DFT results

According to r2SCAN+D4, rhombohedral LiLuC2O6 (space group R-3, rhombohedral) has a lowest optical phonon at the zone centre (negative if imaginary) of 104.2 cm⁻¹, a mean electronic relative permittivity of 2.894, a long-wavelength refractive index (mean over directions) of 1.701 and a birefringence (extraordinary less ordinary index) of -0.215. At the DFT (PBEsol) level, L-Mg2NF (+2% biaxial strain in the (110) plane) shows a lowest optical phonon at the zone centre (negative if imaginary) of 115.5 cm⁻¹, a mean lattice thermal conductivity at 300 K of 12.41 W/(m K), a lattice thermal conductivity across the c axis at 300 K of 13.98 W/(m K), a lattice thermal conductivity along the c axis at 300 K of 9.269 W/(m K) and a mean lattice thermal conductivity at 300 K with a single isotope of each element of 12.60 W/(m K). According to DFT (r2SCAN), tetragonal WRuNi2 (space group I-4m2, tetragonal) has a lowest optical phonon at the zone centre (negative if imaginary) of 147.5 cm⁻¹. According to DFT (r2SCAN), hexagonal LaRh2Zn3 (space group P6/mmm, hexagonal) (+2% uniaxial strain along [1-100]) has a lowest optical phonon at the zone centre (negative if imaginary) of 84.47 cm⁻¹. At the DFT (r2SCAN) level, orthorhombic Sr2AgMg (space group Amm2, orthorhombic) shows a lowest optical phonon at the zone centre (negative if imaginary) of 68.34 cm⁻¹. According to DFT (PBEsol), LiBaAs (space group P-6m2) has a lowest optical phonon at the zone centre (negative if imaginary) of 78.42 cm⁻¹, a mean lattice thermal conductivity at 300 K of 3.313 W/(m K), a lattice thermal conductivity across the c axis at 300 K of 3.183 W/(m K), a lattice thermal conductivity along the c axis at 300 K of 3.573 W/(m K) and a mean lattice thermal conductivity at 300 K with a single isotope of each element of 3.336 W/(m K). At the PET-MAD-S 1.6+D3(BJ) (machine-learned potential) level, Sn3SeS5 (space group P3m1) (-0.75% biaxial strain in the (0001) plane) shows a lowest optical phonon at the zone centre (negative if imaginary) of 21.19 cm⁻¹. According to DFT (r2SCAN), 2H-SiC (space group P63mc, hexagonal) has a lowest optical phonon at the zone centre (negative if imaginary) of 270.7 cm⁻¹, a mean electronic relative permittivity of 6.587, a long-wavelength refractive index (mean over directions) of 2.566 and a birefringence (extraordinary less ordinary index) of 0.066. Experiment gives it an electronic permittivity of 6.84 (along c, long-wavelength limit of Cauchy fit to measured indices) and a refractive index of 2.6686 (2H, at 500 nm). Experiment gives SiC (phase not stated) a size of the birefringence of 0.043 (single crystal, at 589 nm). According to DFT (r2SCAN), monoclinic Sr2GaBiO6 (space group C2/m, monoclinic) has a lowest optical phonon at the zone centre (negative if imaginary) of 74.85 cm⁻¹. At the rev-vdW-DF2 level, As4Se3 (space group R-3m) (-0.75% uniaxial strain along [1-100]) shows a lowest optical phonon at the zone centre (negative if imaginary) of 36.57 cm⁻¹. At the DFT (PBEsol) level, rhombohedral BaMgS2O8 (space group R-3, rhombohedral) (+1.2% biaxial strain in the (10-10) plane) shows a lowest optical phonon at the zone centre (negative if imaginary) of 83.68 cm⁻¹, a mean electronic relative permittivity of 2.782 and a long-wavelength refractive index (mean over directions) of 1.668. According to hybrid DFT (HSE06), rhombohedral InGa3AlAs5 (space group R3m, rhombohedral) has a lowest optical phonon at the zone centre (negative if imaginary) of 40.71 cm⁻¹. According to hybrid DFT (HSE06), delafossite AgInO2 (-1.2% uniaxial strain along [1-100]) has a lowest optical phonon at the zone centre (negative if imaginary) of 81.22 cm⁻¹. At the HSEsol level, Pt3Au2Cu (space group P-3m1) (-1.5% uniaxial strain along [1-100]) shows a lowest optical phonon at the zone centre (negative if imaginary) of 30.42 cm⁻¹. At the DFT (r2SCAN) level, tetragonal AuCu4 (space group I4/m, tetragonal) shows a lowest optical phonon at the zone centre (negative if imaginary) of 117.3 cm⁻¹. At the hybrid DFT (HSE06) level, cubic ScNbCo4 (space group F-43m, cubic) (+1% biaxial strain in the (110) plane) shows a lowest optical phonon at the zone centre (negative if imaginary) of 42.52 cm⁻¹. At the DFT (r2SCAN) level, orthorhombic InAl3P3As (space group Amm2, orthorhombic) shows a lowest optical phonon at the zone centre (negative if imaginary) of 62.91 cm⁻¹, a mean lattice thermal conductivity at 300 K of 31.74 W/(m K) and a mean lattice thermal conductivity at 300 K with a single isotope of each element of 31.80 W/(m K). According to hybrid DFT (HSE06), cubic Pt3Al (-2.25% uniaxial strain along [111]) has a lowest optical phonon at the zone centre (negative if imaginary) of 100.3 cm⁻¹. According to PET-OMAD-S+D3(BJ) (machine-learned potential), triclinic TiSe2Cl2 (space group P-1, triclinic) has a lowest optical phonon at the zone centre (negative if imaginary) of 67.71 cm⁻¹. According to DFT (PBEsol), delafossite CuAlO2 (space group R-3m) (+2% biaxial strain in the (10-10) plane) has a lowest optical phonon at the zone centre (negative if imaginary) of 153.4 cm⁻¹, a mean electronic relative permittivity of 5.665 and a long-wavelength refractive index (mean over directions) of 2.380. Measurements on unstrained CuAlO2 (R-3m) find an electronic permittivity of 5.1 (single crystal, in the basal plane, fit to refractive-index dispersion from interference fringes). At the DFT (r2SCAN) level, monoclinic HfTaPd10 (space group C2/m, monoclinic) shows a lowest optical phonon at the zone centre (negative if imaginary) of 70.87 cm⁻¹. At the DFT (PBEsol) level, orthorhombic La2ZnGa (space group Pmm2, orthorhombic) shows a lowest optical phonon at the zone centre (negative if imaginary) of 43.10 cm⁻¹. According to DFT (PBEsol), trigonal Cd3Zn3SeTe5 (space group P3m1, trigonal) (+2% uniaxial strain along [0001]) has a lowest optical phonon at the zone centre (negative if imaginary) of 20.78 cm⁻¹. According to hybrid DFT (HSE06), tetragonal CuAl2AsS2 (space group I-4m2, tetragonal) (on the lattice of CuGa2AsS2) has a lowest optical phonon at the zone centre (negative if imaginary) of 80.18 cm⁻¹. According to rVV10, In2ZrF6 (space group P-3m1) has a lowest optical phonon at the zone centre (negative if imaginary) of 26.45 cm⁻¹. According to DFT (PBEsol), trigonal Hg4SSeTe2 (space group P3m1, trigonal) has a lowest optical phonon at the zone centre (negative if imaginary) of 16.42 cm⁻¹. At the PET-OMat-S (machine-learned potential) level, tetragonal Cu2MnGeSe4 (space group I-42m, tetragonal) shows a lowest optical phonon at the zone centre (negative if imaginary) of 58.74 cm⁻¹. At the r2SCAN+D3(BJ) level, rhombohedral Li2TiI6 (space group R-3, rhombohedral) (on the lattice of Li2HfI6) shows a lowest optical phonon at the zone centre (negative if imaginary) of 46.26 cm⁻¹. According to DFT (PBEsol), monoclinic TaAsS (space group P21/c, monoclinic) has a lowest optical phonon at the zone centre (negative if imaginary) of 38.40 cm⁻¹. According to DFT (PBEsol), cubic Ba2SbO6 (space group Fm-3m, cubic) has a lowest optical phonon at the zone centre (negative if imaginary) of 77.72 cm⁻¹. According to EAM (force field), tetragonal PdAg3 (space group I4/mmm, tetragonal) has a lowest optical phonon at the zone centre (negative if imaginary) of 117.8 cm⁻¹. According to PET-MAD-S 1.6 (machine-learned potential), monoclinic Sc4Se5S (space group Pm, monoclinic) has a lowest optical phonon at the zone centre (negative if imaginary) of 65.26 cm⁻¹.